Computed values

## Ta2Nd2O7Cl2 (space group C2/m, No. 12)
DFT (r2SCAN) results
electronic dielectric constant: 4.52
ionic dielectric constant: 19.2
refraction index: 2.13
birefringence: 0.076
normal-incidence reflectivity from ε∞: 0.130
optical polarizability: 24.7 Å³ per formula unit

## Tl3TaS4 (thallium tantalum sulfide) (space group I-43m, No. 217)
r2SCAN and r2SCAN+rVV10 results
electronic dielectric constant: 6.38
ionic dielectric constant: 10.5
refraction index: 2.53
birefringence: 0.000
normal-incidence reflectivity from ε∞: 0.187
optical polarizability: 34.3 Å³ per formula unit

## hexagonal lanthanum(III) hydroxide (space group P6_3/m, No. 176)
hybrid DFT (HSE06) results
electronic dielectric constant: 3.01
refraction index: 1.74
birefringence: 0.052
normal-incidence reflectivity from ε∞: 0.072
optical polarizability: 6.84 Å³ per formula unit
observed: refractive index 1.76 (at 589 nm)

## K2Hg2(SO3)Cl4 (space group P21/m)
DFT (r2SCAN) results
remark: has imaginary modes
electronic dielectric constant: 3.20
refraction index: 1.79
birefringence: 0.143
normal-incidence reflectivity from ε∞: 0.080
optical polarizability: 27.9 Å³ per formula unit
frequency of the highest polar LO mode: 1195 cm^-1

## AlNb3P6O24 (space group R3, No. 146)
hybrid DFT (HSE06) results
electronic dielectric constant: 3.04
refraction index: 1.74
birefringence: 0.034
normal-incidence reflectivity from ε∞: 0.074
optical polarizability: 45.5 Å³ per formula unit

## rock-salt potassium fluoride
DFT (r2SCAN) results
electronic dielectric constant: 1.93
ionic dielectric constant: 3.50
refraction index: 1.39
birefringence: 0.000
normal-incidence reflectivity from ε∞: 0.027
optical polarizability: 2.13 Å³ per formula unit
observed: electronic permittivity 1.85 (square of refractive index), refractive index 1.362 (at 589 nm)

## BaSr2CaTe4 (barium strontium calcium telluride) (space group P2/m, No. 10)
hybrid DFT (HSE06) results
electronic dielectric constant: 5.46
refraction index: 2.34
birefringence: 0.006
normal-incidence reflectivity from ε∞: 0.160
optical polarizability: 42.7 Å³ per formula unit

## zirconium(III) bromide (space group P6_3/mcm, No. 193)
r2SCAN+rVV10 shifted to the HSE06 gap results
electronic dielectric constant: 12.8
static electronic birefringence: 3.432
birefringence value (Δn) at λ = 589 nm: 1.820
direct-transition absorption onset at α = 1 × 10⁴ cm⁻¹: 1.03 eV
calculated absorption edge offset above Eg: 0.16 eV